Calculated properties

We ran PET-MAD-S 1.6 (machine-learned potential) on yttrium aluminum silicide (Y2Al3Si2) (#12) and found that its average volume per atom is 19 Å³/atom. In the lab, it shows a volume of 19.11 Å³/atom (293 K, diffraction).
When rubidium lanthanum lead fluoride (RbLaPbF6) (#143) is calculated with r²SCAN, the average volume per atom is 16 Å³/atom.
We ran r²SCAN on strontium yttrium oxide (Sr3Y2O6) (#139) and found that its average volume per atom is 17 Å³/atom.
When Pb3Sn3Se2Te4 (#8) is calculated with rev-vdW-DF2, the average volume per atom is 32 Å³/atom.
We ran r²SCAN on lanthanum niobium oxide (LaNb4O6) (#123) and found that its average volume per atom is 13 Å³/atom.
When MgSnS2 (Pmmm) is calculated with r²SCAN, the average volume per atom is 21 Å³/atom.
When indium gallium nitride (InGaN2) (#122) is calculated with r²SCAN, the average volume per atom is 13 Å³/atom.
When GaCd2LiSe3S (#9) is calculated with HSE, the average volume per atom is 25 Å³/atom.
When Sb4Se4BrCl3 (#156) is calculated with r²SCAN+D3(BJ), the average volume per atom is 29 Å³/atom.
We ran r²SCAN+D3(BJ)-ATM on intermetallic Ba8Cd3Cu3Zn2 (#1) and found that its average volume per atom is 35 Å³/atom.
When InNaGeO4 (#62) is calculated with HSE, the average volume per atom is 13 Å³/atom.
We ran GGA-PBEsol on SrFeHgGa2 (P4/mmm) (remark: not the ground state; doubtful) and found that its average volume per atom is 21 Å³/atom.
When SrTi(PO4)2 (C2/c) is calculated with r²SCAN+rVV10, the average volume per atom is 13 Å³/atom. Experiment gives it a volume of 12.90 Å³/atom (293 K, diffraction).
When intermetallic Y6Co4AgAu (#139) is calculated with GGA-PBEsol, the average volume per atom is 19 Å³/atom.
When monoclinic Ga2Se3 is calculated with LAK, the average volume per atom is 26 Å³/atom. When Ga2Se3 (Cc) is measured, the volume is 24.56 Å³/atom (diffraction).
When Rb2AgPu3O12 (R-3m) is calculated with r²SCAN, the average volume per atom is 17 Å³/atom.
We ran PET-OMat-S (machine-learned potential) on chalcopyrite SnZnP2 (under an applied pressure of 3 GPa) and found that its average volume per atom is 22 Å³/atom.
When MoRu6 (C2/m) is calculated with r²SCAN, the average volume per atom is 14 Å³/atom.
We ran r²SCANh on lanthanum tantalum rhenium oxide (La12Ta3ReO28) (#6) and found that its average volume per atom is 15 Å³/atom.
We ran DFT-LDA on intermetallic Ta3NbRh4 (#139) and found that its average volume per atom is 15 Å³/atom.
We ran r²SCAN on intermetallic Y2AuAl (#123) and found that its average volume per atom is 24 Å³/atom.
We ran r²SCAN+rVV10 on AgBSe2 (#2) and found that its average volume per atom is 25 Å³/atom.
When intermetallic SrMg2Bi2 (#139) ((001) in-plane biaxial strain of +2%) is calculated with SevenNet-l3i5+D3(BJ) (machine-learned potential), the average volume per atom is 31 Å³/atom.
We ran r²SCAN+rVV10 on indium aluminum tin telluride (In2Al2SnTe4) (#81) and found that its average volume per atom is 34 Å³/atom.